r²SCAN gives the PdAuSn₈(100) surface in C222, No. 21 (13.2 Å slab) a calculated electronic band gap of 0.00 eV. GW (G0W0@PBE) gives antifluorite Li₂Te a calculated electronic band gap of 3.62 eV. Experimentally, GaN (P63mc) has a band gap of 3.45 eV (298 K, direct). AM05 predicts that alpha-GaN has a calculated electronic band gap of 1.95 eV. GGA-PBEsol gives Ni3CuIn2 in P-6m2 a calculated electronic band gap of 0.00 eV. HSEsol gives RbLaHf₂O₆ in Amm2, No. 38 a calculated electronic band gap of 4.98 eV. LAK gives GaAlN2 in R-3m a calculated electronic band gap of 3.39 eV. Measurements on unstrained Si (4-layer polytype, P63/mmc) find a band gap of 1.2 eV (optical transmission). GW (G0W0@PBE) predicts that lonsdaleite Si (uniaxial strain ε = +0.8% along [112̄0]) has a calculated electronic band gap of 0.83 eV. As measured, Ga2AlN3 (alloy, P63mc) has a band gap of 4.09 eV (film, photoluminescence peak). HSE predicts that Ga2AlN3 in I-4m2 (+1% biaxial strain in the (001) plane, other dimensions held) has a calculated electronic band gap of 3.62 eV. HSE gives K2CO3 in P63/mmc a calculated electronic band gap of 4.99 eV. r2SCANh gives BaSr₄S₅ in P4/mmm, No. 123 a calculated electronic band gap of 3.34 eV. r²SCAN gives smithsonite (ZnCO₃) in R3̄c, No. 167 a calculated electronic band gap of 4.41 eV. As measured, CaSe (Fm-3m) has a band gap of 3.85 eV (NaCl type, single crystal, 2 K, indirect, X conduction band to Gamma valence band). GW (G0W0@PBE) predicts that B1 CaSe has a calculated electronic band gap of 3.58 eV. r²SCAN predicts that ZnBe₂N₂ in P3̄m1, No. 164 has a calculated electronic band gap of 3.85 eV. DD-RSH-CAM with spin-orbit coupling gives BaMg₂I₆ in P3̄1m, No. 162 a calculated electronic band gap of 5.31 eV. HSE gives GeOF₂ in Cc, No. 9 a calculated electronic band gap of 5.01 eV. In the lab, InGaO3 (β-Ga2O3 type, C2/m) shows a band gap of 3.3 eV (approximate). vdW-DF-cx gives hexagonal InGaO₃ in P6₃/mmc, No. 194 a calculated electronic band gap of 1.52 eV. SCAN gives InGa₂AlP₄ in P4̄m2, No. 115 a calculated electronic band gap of 1.72 eV. r2SCAN+U gives K₂Mn₂Fe₈TiO₁₇ in R3̄m, No. 166 a calculated electronic band gap of 1.71 eV. GGA-PBE gives Cd₂SSe in P4̄m2, No. 115 (-2.4% (001) biaxial strain, out-of-plane dimension fixed) a calculated electronic band gap of 0.78 eV. Experimentally, AgGaS2 (I-42d) has a band gap of 2.7 eV. HSE predicts that AgGaS₂ in C222, No. 21 has a calculated electronic band gap of 2.05 eV. HSE predicts that Al₄O₂(BO₄)(BO₃) in Cmc2₁, No. 36 has a calculated electronic band gap of 7.19 eV. r2SCAN+rVV10 predicts that TiF₄ in I4/mmm, No. 139 has a calculated electronic band gap of 3.43 eV. HSE predicts that a 2D sheet of Sn₂SeTe (remark: doubtful) has a calculated electronic band gap of 0.97 eV. Measurements on unstrained CaF2 (Fm-3m) find a band gap of 12.0 eV (298 K). GW (G0W0@PBE) gives fluorite CaF₂ (-1% equibiaxial strain in (111)) a calculated electronic band gap of 10.65 eV. r²SCAN gives Li₅PtO₆ in C2/m, No. 12 a calculated electronic band gap of 0.20 eV. DD-r2SCANH with spin-orbit coupling gives CuAl₄Sb₃Te₂ in I4̄m2, No. 119 a calculated electronic band gap of 1.49 eV. HSEsol predicts that CsMg₄P₃ in Amm2, No. 38 has a calculated electronic band gap of 2.28 eV. Measurements on SiC (F-43m) find a band gap of 2.2 eV (3C, bulk). HSE06@PBE predicts that 3C-SiC in F-43m has a calculated electronic band gap of 2.26 eV. When Bi0.5Na0.5TiO3 (rhombohedral perovskite, R3c) is measured, the band gap is 3.07 eV (powder, UV-vis absorption). r2SCAN+rVV10 gives NaBiTi₂O₆ in R3, No. 146 a calculated electronic band gap of 3.03 eV. When LaPO4 (P21/c) is measured, the band gap is 8.7 eV. HSE predicts that LaPO₄ in I4₁/amd, No. 141 has a calculated electronic band gap of 7.46 eV. HSE gives TlSr₂FeO₅ in P4/mmm, No. 123 a calculated electronic band gap of 0.05 eV. In experiments on WS2 (phase not stated), the band gap is 1.35 eV (indirect, n-type). HSE gives 2M-WS₂ a calculated electronic band gap of 0.00 eV.